Calculated properties

At the r2SCAN+U level, Sr2CoOsO6 (P-1) shows an enthalpy of formation of -2.18 eV atom⁻¹.
According to HSE06 hybrid DFT, the Al2Fe8Si (001) surface (C2/m, monoclinic) (slab thickness = 10.6 Å) (remark: doubtful) has a workfunction of 4.08 eV.
At the r2SCAN meta-GGA level, RuBiBa2O6 (Fm-3m, cubic) shows a mass density of 7.40 g/cm³.
At the r2SCAN+rVV10 level, C8H8Cl2N2 (P21/c, monoclinic) shows an average C Bader charge of 0.26 e, an average H Bader charge of 0.21 e, an average N Bader charge of -1.35 e and an average Cl Bader charge of -0.51 e.
At the r2SCAN with HSE06 band edges level, a S antisite on the O site (S(O)) in VK3O3S (P21/m, monoclinic) (Wyckoff 2e, x = 0.69, y = 0.25, z = 0.52) (remark: further charges may be stable) shows a (+1/0) defect level above the top of the valence band of 0.80 eV and a (+1/0) defect level below the bottom of the conduction band of 3.53 eV.
According to r2SCAN+rVV10, InScPb2Br8 (P2/m, monoclinic) has an electron effective mass of 1.10 m0.
At the r2SCAN meta-GGA level, Sc5Al2Bi (I4/mcm) shows a hyperbolic bandwidth of 0.00 eV and an average interband contribution to Im(ε) in the 800–2500 nm range of 35.
According to r2SCAN+rVV10 shifted to the HSE06 gap, ordered K1.5Na0.5HfSe3 (C2/m, monoclinic) has a direct absorption onset at α = 1 μm⁻¹ of 3.01 eV, a calculated E_onset − E_g of 0.42 eV, a direct absorption onset at α = 10 μm⁻¹ of 3.08 eV, an α_dir(589 nm) of 0.00 per μm and a theoretical maximum power conversion efficiency of a 0.5 μm thick solar cell from direct absorption of 4.0 %.
At the r2SCAN+rVV10 shifted to the HSE06 gap level, InCsIBr (Pm, monoclinic) shows a refractive index nearly perpendicular to (100) at a wavelength of 589 nm of 2.04, a real part of the refractive index for E ∥ b at 589 nm of 2.18 and an index of refraction at 589 nm for light polarized 6° from the c-axis of 2.33.
At the r2SCANh level, ordered Mg0.25Hg0.5Zn0.25Se (Fmm2, orthorhombic) shows a calculated energy band gap of 1.29 eV.
According to r2SCAN meta-GGA, B2Al4N3As3 (Cm, monoclinic) has a V/N of 15.0 Å³ per atom.
At the r2SCAN meta-GGA level, the Ni3La3Si7 (011) surface (Amm2, orthorhombic) (non-spin-polarized) shows an E_surf of 1.37 J m⁻².
According to r2SCAN meta-GGA, GaIr4Sc2Si3 (P-4m2, tetragonal) has a Ga quadrupolar coupling constant C_Q (absolute value) of 7.21 MHz and a highest Ga NQR frequency of 3.60 MHz.
At the r2SCAN meta-GGA level, Ti2La4O4Se5 (Cmc21, orthorhombic) shows a V/N of 20.7 Å³ per atom.
At the r2SCAN+U and HSE06 level, TaGaMnO6 (P42nm, tetragonal) shows an elastic tensor component C11 of 308 GPa, an elastic tensor component C12 of 205 GPa, an elastic tensor component C13 of 160 GPa, an elastic tensor component C33 of 481 GPa, an elastic tensor component C44 of 126 GPa and an elastic tensor component C66 of 218 GPa.
At the r2SCAN meta-GGA level, CaSiN2 (calcium silicon nitride) (I-42d, tetragonal) shows a band center of the strongest IR absorption of 695 1/cm, an integrated intensity of the strongest infrared absorption band of 1294 km/mol, an infrared intensity sum of 4696 km/mol and a largest ω_LO among the polar modes of 1020 1/cm.
At the r2SCAN+U level, NpUSr2O6 (P21/c, monoclinic) shows a calculated energy band gap of 1.02 eV.
At the r2SCAN meta-GGA level, the (100) surface plane of GaNbO4 (gallium niobate) (C2/m, monoclinic) (outermost layer O, subsurface Nb, from the bulk band edges) shows an E_vac − E_VBM of 10.14 eV.
At the DD-r2SCANH with spin-orbit coupling level, Al4ZnAs4Se (R3m, rhombohedral) shows a calculated energy band gap of 2.29 eV.
According to r2SCAN+rVV10, Sn3Ba2S8 (C2/m, monoclinic) (calculated at 600 K) has a median phonon MFP for thermal transport of 20 nm, a v_median of heat-carrying phonons of 2.2 km s⁻¹ and a median relaxation time of heat-carrying phonons of 8.5 ps.
According to DFT (PBEsol), 2H delafossite copper gallium oxide has a B_0 of 168 GPa. Experiment gives CuGaO2 (delafossite, R-3m) a bulk modulus of 202 GPa (powder).
According to r2SCAN meta-GGA, Al2Nb5Sb (I4/mcm, tetragonal) has a ρ × λ (worst axis) of 32.4 ×10⁻¹⁶ Ω m².
According to r2SCAN meta-GGA, PdTlCl3 (Pm-3m, cubic) has an energy above the hull (EAH) of 6 meV atom⁻¹, an atomization energy per atom of 2.91 eV atom⁻¹, a mass density of 5.74 g/cm³ and a formation enthalpy with spin-orbit coupling of -0.860 eV atom⁻¹.
At the r2SCAN meta-GGA level, In3S4 (Fd-3m, cubic) shows a high-frequency edge of the phonon DOS of 298 1/cm, a mean vibrational frequency of 157 1/cm, a Debye temp. (from avg. phonon frequency) of 302 K, a max. phononic bandgap width of 0 1/cm, a zero-point vibrational energy (ZPVE) of 29.3 meV atom⁻¹ and a constant-volume specific heat capacity at 298 K of 0.349 J/g·K.